First-principles data

At the GGA-PBEsol level, CuRhO₂ (R3̄m) (remark: without LO-TO splitting) shows a highest Γ-point phonon frequency of 407 1/cm.

At the MACE-MPA-0 (machine-learned potential) level, ZnTeO₄ (P2/c) (remark: without LO-TO splitting) shows a highest Γ-point phonon frequency of 693 1/cm.

At the GGA-PBE level, B2 LiHg (remark: without LO-TO splitting) shows a highest Γ-point phonon frequency of 241 1/cm.

At the r2SCAN+rVV10 level, CsPbClF₂ (P4mm) (remark: without LO-TO splitting) shows a highest Γ-point phonon frequency of 153 1/cm.

According to GGA-PBEsol, Ru₃Cu (P6̄m2) (remark: without LO-TO splitting) has a highest Γ-point phonon frequency of 285 1/cm.

According to GGA-PBEsol, rock-salt CaO (Fm-3m) (remark: without LO-TO splitting) has a highest Γ-point phonon frequency of 276 1/cm. Experiment gives CaO (Fm-3m) a highest zone-centre phonon of 311 cm⁻¹.

According to DFT-LDA, alpha-MoB₂ (P6/mmm) (remark: without LO-TO splitting) has a highest Γ-point phonon frequency of 857 1/cm.

At the GGA-PBEsol level, CaBe2P2 (P-3m1) (remark: without LO-TO splitting) shows a highest Γ-point phonon frequency of 522 1/cm.

At the GGA-PBEsol level, marcasite-type OsSb₂ (remark: without LO-TO splitting) shows a highest Γ-point phonon frequency of 234 1/cm.

According to CHGNet 0.3.0 (machine-learned potential), hcp Hf (at 1 GPa) (remark: without LO-TO splitting) has a highest Γ-point phonon frequency of 90 1/cm.

According to PET-OMat-S (machine-learned potential), LaAl2As2 (P-3m1) (remark: without LO-TO splitting) has a highest Γ-point phonon frequency of 287 1/cm.

At the PET-OMat-S (machine-learned potential) level, TaTiCo₆ (P6̄m2) (remark: without LO-TO splitting) shows a highest Γ-point phonon frequency of 270 1/cm.

At the GGA-PBE level, Fe₂CoPd (P4/mmm) (remark: without LO-TO splitting) shows a highest Γ-point phonon frequency of 247 1/cm.

According to DFT-LDA, fluorite-type SrCl₂ (Fm3̄m) (at 1.5 GPa) (remark: without LO-TO splitting) has a highest Γ-point phonon frequency of 202 1/cm.

According to GGA-PBEsol, InAu₂Sb (P6̄m2) (remark: without LO-TO splitting) has a highest Γ-point phonon frequency of 163 1/cm.

According to GGA-PBEsol, TaN (P6₃/mmc) (remark: without LO-TO splitting) has a highest Γ-point phonon frequency of 674 1/cm.

At the r²SCAN level, CaTaO₃(OH) (Pc) (remark: without LO-TO splitting) shows a highest Γ-point phonon frequency of 3310 1/cm.

At the r2SCAN+D4 level, Nb₂TeO₇ (P2₁/c) (remark: without LO-TO splitting) shows a highest Γ-point phonon frequency of 932 1/cm.

At the PET-OMAD-S (machine-learned potential) level, wurtzite ZnTe (P6₃mc) (remark: without LO-TO splitting) shows a highest Γ-point phonon frequency of 185 1/cm. As measured, ZnTe (zinc blende, F-43m) has a highest zone-centre phonon of 177 cm⁻¹ (single crystal, 300 K, off-resonance Raman).

At the HSE level, LiHgB₃O₆ (P1̄) (remark: without LO-TO splitting) shows a highest Γ-point phonon frequency of 1575 1/cm.

At the GGA-PBEsol level, half-Heusler LiZnAs (F4̄3m) (at 16 GPa) (remark: without LO-TO splitting) shows a highest Γ-point phonon frequency of 436 1/cm.

According to GGA-PBEsol, Nb₃MoN₄ (P6̄m2) (remark: without LO-TO splitting) has a highest Γ-point phonon frequency of 659 1/cm.

At the GGA-PBEsol level, MgZn₃S₄ (I4̄2m) (remark: without LO-TO splitting) shows a highest Γ-point phonon frequency of 367 1/cm.

At the r2SCAN+rVV10 level, SbBr3 (R-3) (remark: without LO-TO splitting) shows a highest Γ-point phonon frequency of 221 1/cm.

At the r²SCAN level, Mo₃ZrN₄ (P6̄m2) (remark: without LO-TO splitting) shows a highest Γ-point phonon frequency of 673 1/cm.

At the MACE-MPA-0 (machine-learned potential) level, lonsdaleite Si ((0001)-plane biaxial strain: +4.5%) (remark: without LO-TO splitting) shows a highest Γ-point phonon frequency of 399 1/cm. As measured, unstrained Si (4-layer polytype, P63/mmc) has a highest zone-centre phonon of 516 cm⁻¹ (powder, Raman at room temperature).

At the GGA-PBEsol level, B₂AsSb (P4̄m2) ((001)-plane biaxial strain: -2.25%) (remark: without LO-TO splitting) shows a highest Γ-point phonon frequency of 700 1/cm.

According to GGA-PBE, CsCl-type TiRu (at 6 GPa) (remark: without LO-TO splitting) has a highest Γ-point phonon frequency of 233 1/cm.

According to r2SCAN+rVV10, NaRaP (P6₃/mmc) (remark: without LO-TO splitting) has a highest Γ-point phonon frequency of 247 1/cm.

At the GGA-PBEsol level, CoB (Pm-3m) (remark: without LO-TO splitting) shows a highest Γ-point phonon frequency of 370 1/cm.

According to PBE+D3(BJ), BiSbSTe₂ (R3m) (remark: without LO-TO splitting) has a highest Γ-point phonon frequency of 196 1/cm.

At the GGA-PBEsol level, defect chalcopyrite CdIn₂Se₄ (remark: without LO-TO splitting) shows a highest Γ-point phonon frequency of 214 1/cm.